First-principles data

| Compound | Space group | Case | Functional | Remark | Result | experiment |
|---|---|---|---|---|---|---|
| Nb2O5(110) with a Mo(110) overlayer | - | - | r²SCAN+rVV10 | this method failed a lab check: a work of adhesion's change between two substrates | ideal work of separation 1.87 J/m²; interfacial work of adhesion (bounded above by 2γ of the metal) 1.87 J/m²; wetting angle θ 117 deg | - |
| ThAs | Fm-3m | (100) surface | the study of adsorption in HSE06 (starting from r²SCAN's structures) | - | E_ads(H) from HSE06 0.25 eV; E_ads(N) from HSE06 -0.21 eV; HSE06 adsorption energy of H relative to that of N 0.459 eV | - |
| gallium iridium sulfide GaIrS3 | P21/m | - | r²SCAN+rVV10 | - | specific heat capacity at constant volume c_V (T = 298 K) 0.305 J/g·K | - |
| thallium hexachlorostannate | Fm-3m | - | r2SCAN | - | atomic volume 28.0 Å3/atom | volume 27.53 Å³/atom (diffraction) |